Calculated properties

## CuSr$_{5}$ (Cm)
r²SCAN results
magnetization M: 0.10 Bohr magnetons per atom

## Ca2SnS3 (Immm)
r²SCAN results
energy above the ground-state hull: 54 meV atom⁻¹
cohesive energy of the solid: 4.46 eV/atom
density: 3.43 g/cc
energy of formation including the spin-orbit interaction: -1.745 eV/atom

## Sn$_{4}$AgSe$_{8}$ (R$\bar{3}$m)
r2SCAN+rVV10 results
density: 5.98 g/cc
E$_{compound}$ − E$_{competing}$ phases: 2 meV atom⁻¹
cohesive energy of the solid: 3.39 eV/atom
electronic DOS g(E$_{F}$): 0.15 per eV per atom

## Cu$_{2}$NpGe$_{2}$ (I4/mmm)
r²SCAN results
main component V$_{zz}$ of the EFG tensor at Cu: -1.36 ×10²¹ V/m²
EFG asymmetry parameter η at the Cu site: 0.10
absolute value of the nuclear quadrupole coupling constant of copper: 7.21 MHz
highest pure quadrupole resonance frequency of copper: 3.61 MHz
main component V$_{zz}$ of the EFG tensor at Ge: 7.78 ×10²¹ V/m²
EFG asymmetry parameter η at the Ge site: 0.00

## copper(III) oxide (R$\bar{3}$c), at a temperature of 300 K
r²SCAN results
frequency ω at which the normalized cumulative κ$_{L}$ of 100 nm grains reaches 50%: 137 cm-1
frequency ω at which the normalized cumulative κ$_{L}$ of 100 nm grains reaches 90%: 268 cm-1

## RbSb(AsO4)2 (P-3)
r²SCAN results
elastic modulus c$_{15}$: 0.8 GPa

## C14 Fe$_{2}$Sc
r²SCAN results
⟨ε$_{2}$^inter⟩ (800–2500 nm): 39

## Ag$_{2}$VAs$_{2}$ (C2/m)
r2SCAN+rVV10 results
remark: the magnetic order is undecided
magnetization M: 0.23 Bohr magnetons per atom

## lithium tetrabromogallate (P2$_{1}$/c), p-type carriers
HSE06+SOC results
Seebeck coefficient S at T = 600 K and doping concentration 1e+18 cm⁻³: 712 uV/K
Seebeck coefficient S at T = 600 K and doping concentration 1e+19 cm⁻³: 514 uV/K
Seebeck coefficient S at T = 600 K and doping concentration 1e+20 cm⁻³: 318 uV/K
Seebeck coefficient S at T = 600 K and doping concentration 1e+21 cm⁻³: 135 uV/K

## BaPdSbO6 (#149)
r²SCAN results
bulk modulus K: 94 GPa

## IrFe$_{4}$ (I4/m)
r²SCAN results
formation energy from the elements: -0.13 eV/atom

## Cr5Rh6Sb (C2/m)
r²SCAN results
main component V$_{zz}$ of the EFG tensor at Sb: 1.34 ×10²¹ V/m²
EFG asymmetry parameter η at the Sb site: 0.01
absolute value of the nuclear quadrupole coupling constant of antimony: 17.6 MHz
highest pure quadrupole resonance frequency of antimony: 5.28 MHz

## YSc5N6 (C2/m), (131) surface, ending in YSc5N6 over YSc5N6, from the bulk band edges
HSE06 results
E$_{vac}$ − E$_{CBM}$: 3.00 eV

## Ni$_{2}$MnMg$_{3}$ (Fd$\bar{3}$m)
r2SCAN+SOC results
spin magnetization: 0.51 T

## copper dialuminide (P2/m)
GGA-PBEsol results
average volume per atom: 14.2 Å3/atom
lab value: CuAl2 (I4/mcm): volume = 14.96 Å³/atom (diffraction)

## lanthanum disilicide (P6/mmm)
phonons alone in r2SCAN, at 300 K results
r2SCAN electron mean free path at 300 K: 3.2 nm

## SnCdZn$_{2}$Ca$_{2}$Ba (R3m)
SG4 results
near-Fermi-level density of states (DOS, window half-width ≈ 0.2 eV): 0.667 states/eV per atom

## Ru$_{2}$LaCaGe$_{2}$ (P4mm)
r²SCAN results
elastic modulus c$_{11}$: 172 GPa
elastic modulus c$_{12}$: 62.6 GPa
elastic modulus c$_{13}$: 41.4 GPa
elastic modulus c$_{33}$: 87.6 GPa
elastic modulus c$_{44}$: 29.5 GPa
elastic modulus c$_{66}$: 80.5 GPa

## WNb$_{4}$Ge$_{3}$ (I4/mcm)
r²SCAN results
unscreened free-electron (Drude) plasma energy: 3.33 eV
lowest principal unscreened plasma frequency: 3.08 eV
lowest plasmon excitation energy: 20.77 eV
solar absorptance of an opaque sample: 43 %
T$_{vis}$ of a 10 nm film: 19 %
width of the hyperbolic frequency range: 0.00 eV

## In$_{3}$AlNP$_{3}$ (Cm), applied [100]–[010] shear of +2.4%
r²SCAN results
softest optical mode frequency at q = 0 (negative if unstable): 57.26 cm-1

## GaP(100)/SiO$_{2}$(001) (I$\bar{4}$2d)
r2SCAN+rVV10 with HSE06 band edges results
band offset VBM(GaP) − VBM(SiO$_{2}$): 3.53 eV
band offset CBM(GaP) − CBM(SiO$_{2}$): -2.09 eV

## VIr3 (Pm-3m), +3% uniaxial strain along [001], other dimensions held
MGGAC results
near-Fermi-level density of states (DOS, window half-width ≈ 0.2 eV): 0.472 states/eV per atom
⟨v$_{F}$⟩: 5.169 10⁵ m/s

## CsInH$_{2}$P$_{2}$O$_{8}$ (P$\bar{1}$)
r²SCAN results
⟨V$_{Bader}$⟩(Cs): 35.6 Å³
⟨V$_{Bader}$⟩(In): 11.3 Å³
⟨V$_{Bader}$⟩(H): 1.4 Å³
⟨V$_{Bader}$⟩(P): 2.8 Å³
⟨V$_{Bader}$⟩(O): 16.0 Å³

## AgH$_{2}$F$_{3}$ (001) surface (C2/c)
r²SCAN results
valence band maximum below the vacuum level: 6.91 eV

## ordered ZnTe$_{0.2}$Se$_{0.8}$ (I$\bar{4}$)
DD-RSH-CAM with spin-orbit coupling results
calculated energy by which the lowest direct gap exceeds the band gap with the DD-RSH-CAM functional: 0.00 eV

## Ba2Cu2CoO2S2 (I4/mmm), (105) surface, ending in half a plane of O over Cu
r²SCAN results
Δz of surface O (positive away from the slab center): -0.40 Å

## InRh$_{4}$Zr$_{3}$ (Pmma)
r²SCAN results
wavelength of the dip in R(λ): 600 nm
reflectance at the dip: 40 %

## Lu3As2Se (P-3m1)
r²SCAN results
main component V$_{zz}$ of the EFG tensor at As: 1.15 ×10²¹ V/m²
EFG asymmetry parameter η at the As site: 0.00
absolute value of the nuclear quadrupole coupling constant of arsenic: 8.63 MHz
highest pure quadrupole resonance frequency of arsenic: 4.31 MHz
main component V$_{zz}$ of the EFG tensor at Se: -1.28 ×10²¹ V/m²
EFG asymmetry parameter η at the Se site: 0.00

## ZnPd$_{5}$Mg$_{6}$ (Immm)
r²SCAN results
Re(ε) at 633 nm: -11
absorptive part ε$_{2}$ of the complex permittivity for 633 nm light: 6.2

## Rb2MgH4 (Pnma)
r²SCAN results
energy above the ground-state hull: 27 meV atom⁻¹
cohesive energy of the solid: 2.09 eV/atom
density: 2.31 g/cc

## F-43m ZnSe(110) on I-42d CuAlS2(101)
r2SCAN+rVV10 with HSE06 band edges results
band offset VBM(ZnSe) − VBM(CuAlS$_{2}$): -0.270 eV
band offset CBM(ZnSe) − CBM(CuAlS$_{2}$): -1.06 eV

## Bi$_{10}$Ba$_{8}$O$_{27}$ (R$\bar{3}$)
HSE06 results
calculated band gap including spin-orbit coupling: 0.00 eV